DFT results

| Compound | Space group | Case | lab value | Theory | Remark | Result |
|---|---|---|---|---|---|---|
| Cs5Lu3Cr2S10 | R-3m | - | - | r²SCAN+rVV10 | the magnetic order is undecided | magnetic polarization J 0.14 T |
| CoCsO₂ | Pna2₁, orthorhombic | - | CoCsO2 (Cmce): ordered moment 2.628 μB (for Co, 300 K, neutron powder diffraction) | r²SCAN+U | - | maximum local magnetic moment 2.69 Bohr magnetons; magnetic polarization J 0.00 T; ferromagnetic stabilization energy relative to the lowest competing magnetic order -272 meV per magnetic atom |
| AlBaHSi | P3m1, trigonal | - | - | GLLB-SC | - | conduction-band effective mass 0.37 m₀ |
| β-calcium tetrahydroborate | P4₂/m, tetragonal | - | - | DFT (r2SCAN) | - | V/N 8.9 Å3/atom |
| CdCl₄O₂Tb₂ | P-3m1, trigonal | temperature: 300, mass of: Cd, mass: 24.3 | - | Boltzmann equation in r²SCAN+rVV10, with Cd's mass set to 24.3 | - | average lattice thermal conductivity at 300 K (BTE, r2SCAN) with the atomic mass of one element changed 8.62 W/(m K); lattice thermal conductivity along the most conductive direction at 300 K (BTE, r2SCAN, atomic mass of one element changed) 12.65 W/(m K); κ_lat along the lowest-conductivity axis (T = 300 K, BTE, r²SCAN, mass of one atomic species changed) 0.56 W/(m K); ratio of maximum to minimum directional lattice thermal conductivity at 300 K from the Boltzmann transport equation with r2SCAN and an altered atomic mass for one element 22.64; orientationally averaged lattice thermal conductivity κl at 300 K with monoisotopic elements and mass substitution on one species (Peierls–Boltzmann equation, r2SCAN) 8.70 W/(m K); average frequency-normalised phonon broadening at 300 K from Boltzmann transport in r2SCAN with a modified mass for one element 1.7 % |
| MnN₄Ta₂ | Fd-3m, cubic | - | - | DFT (r2SCAN) | - | ρ_calc 9.25 g/cm³; decomposition energy (negative if stable) 39 meV/atom; E_coh per atom 6.54 eV/atom; total density of states (TDOS) at EF 0.03 per eV per atom |
| Fe2AlO4 | Imma | - | - | r²SCAN+U | - | maximum local magnetic moment 3.99 Bohr magnetons; magnetic polarization J 0.00 T; ferromagnetic stabilization energy relative to the lowest competing magnetic order -1 meV per magnetic atom |
| MoSe₂:Nb ([Nb] = 10^20.67 cm⁻³, growth temperature 1100 °C, anion share 1) | - | - | - | VASP (PBEsol with hybrid band edges) | - | log10 hole carrier concentration (cm-3) 20.67; acceptor level EA 0.147 eV; solid solubility as log10(atoms/cm³) 20.45; solute supersaturation Δμ 0.167 eV |
| Cs₄O₅Sb₂ | Cm, monoclinic | - | - | hybrid DFT (HSE06) | - | calculated direct band gap 3.81 eV |
| rock-salt ScAs | Fm-3m | - | - | AM05 | - | near-Fermi-level density of states (DOS, window half-width ≈ 0.2 eV) 0.139 states/eV per atom; G_Hill 56.40 GPa; polycrystalline Young's modulus (Hill) 140.5 GPa; elastic modulus C11 213.2 GPa; elastic modulus C12 31.46 GPa; elastic modulus C44 40.58 GPa |
| CdTe₄Zn₃ | Cm, monoclinic | (001) in-plane biaxial strain of -0.75% | - | RPBE | - | calculated min. direct gap 0.867 eV |
| BiInMg | P4/nmm, tetragonal | - | - | DFT (PBEsol) | - | lowest optical phonon frequency at Γ (imaginary shown as negative) 40.64 cm-1 |
| NaPaN2 | I41/amd | no spin | - | DFT (r2SCAN) | - | ρ_calc 7.88 g/cm³; E_coh per atom 5.68 eV/atom |
| cubic antiperovskite Ca₃NSb | - | [001] axis strained uniaxially by -0.8% | - | RPBE | - | directionally averaged hole effective mass (harmonic mean) 0.176 m₀; energy relative to the unstrained structure 0.507 meV/atom; uniaxial stress σ (positive in tension) -0.875 GPa |
| B₂C₂ReW₂ | P6₃mc, hexagonal | - | - | DFT (r2SCAN) | - | TDDFT reflectance at 58.4 nm 45.6 %; TDDFT reflectance at 30.4 nm 0.62 %; attenuation length at a wavelength of 58.4 nm from time-dependent DFT 4.9 nm; attenuation length at a wavelength of 30.4 nm from time-dependent DFT 23.1 nm |
| Ca2AlSbO6 | P21/c | - | - | DFT (r2SCAN) | - | ρ_calc 4.90 g/cm³; decomposition energy (negative if stable) -12 meV/atom; E_coh per atom 5.53 eV/atom |
| 2H-carborundum | - | (10-10) in-plane biaxial strain of -1.5% | SiC (6H, P63mc): thermal conductivity 4.9 W/(cm K) (single crystal, in the basal plane, 300 K, n-type, N impurity 1e17 per cm3, longitudinal heat flow); unstrained SiC (4H, P63mc): thermal conductivity 345 W/(m K) (single crystal, along c, 300 K, semi-insulating); unstrained SiC (phase not stated): thermal conductivity 5 W/(cm K) | PET-OMat-S+D3(BJ) (machine-learned potential) | - | lowest optical phonon frequency at Γ (imaginary shown as negative) 250.5 cm-1; Tr(κL)/3 at 300 K 629.9 W/(m K); κph(300 K) perpendicular to the c axis 661.0 W/(m K); lattice thermal conductivity κL along c at 300 K 567.6 W/(m K); lattice thermal conductivity (κxx + κyy + κzz)/3 at 300 K with one isotope per element 719.7 W/(m K) |
| P₂PbSn | R3m, rhombohedral | (0001) in-plane biaxial strain of +1.5% | - | PBE+D3(BJ) | - | lowest optical phonon frequency at Γ (imaginary shown as negative) 35.54 cm-1 |
| CsF₁₃Sb₄ | C2, monoclinic | - | - | hybrid DFT (HSE06) | - | calculated energy gap 6.07 eV |
| NPbY₃ | Pm-3m, cubic | - | - | DFT (r2SCAN) | - | ρ_calc 7.26 g/cm³; decomposition energy (negative if stable) 60 meV/atom; E_coh per atom 5.11 eV/atom; total density of states (TDOS) at EF 0.57 per eV per atom |
| YAu2Ga3 | P6/mmm | - | - | DFT (r2SCAN) | - | E_f -0.46 eV/atom |
| Ca₃K₉Rh₄Si₄ | P4/mmm, tetragonal | - | - | DFT (r2SCAN) | - | transparency bandwidth above the lowest plasmon energy 0.00 eV; photon-energy span of the hyperbolic band 0.00 eV; CIE 1976 a,b chroma 15; L* value 75; color coordinate a* -1; CIELAB yellow-blue coordinate b* 15 |
| BaO₆SrWZn | F-43m, cubic | - | - | r²SCAN+rVV10 | - | E_f -2.76 eV/atom |
| NaZnAs | P4/nmm | -2.25% biaxial strain in the (001) plane, other dimensions held | - | DFT (PBEsol) | - | energy relative to the unstrained structure 8.653 meV/atom; average in-plane stress (tensile positive) -2.972 GPa |
| Al₂AsGaP₂ | P3m1, trigonal | (0001) in-plane biaxial strain of +1% | - | DFT (LDA) | - | directionally averaged hole effective mass (harmonic mean) 0.255 m₀; energy relative to the unstrained structure 2.367 meV/atom; average in-plane stress (tensile positive) 1.820 GPa |
| beta-elemental tin | I4₁/amd, tetragonal | - | volume 27.05 Å³/atom (diffraction) | rVV10 | - | V/N 29.6 Å3/atom |
| MgSeO₃ (magnesium selenite) | R-3, rhombohedral | - | - | vdW-DF3-opt2 | - | E_exf per unit area 16.5 meV Å⁻² |
| KCaF3 | Pm-3m | - | - | DFT (PBEsol) | - | bulk elastic modulus 53 GPa |
| SiO₂ (silicon(IV) oxide) | I-4m2, tetragonal | - | SiO2 (amorphous): electronic permittivity 2.25 | DFT (r2SCAN) | - | clamped-ion dielectric permittivity ε(∞) 2.09 |
| CdCs₂Hf₂O₆ | I4/mmm, tetragonal | - | - | hybrid DFT (HSE06) | - | V/N 18.0 Å3/atom |
| CdCsSb | P-6m2, hexagonal | - | - | HSEsol | - | calculated energy gap 0.66 eV |
| 3R-calcium disilicide | R-3m, rhombohedral | - | - | DFT (r2SCAN) | - | basal-plane ρλ 50.61 10⁻¹⁶ Ω m²; ρλ figure of merit for c-axis transport 48.15 10⁻¹⁶ Ω m² |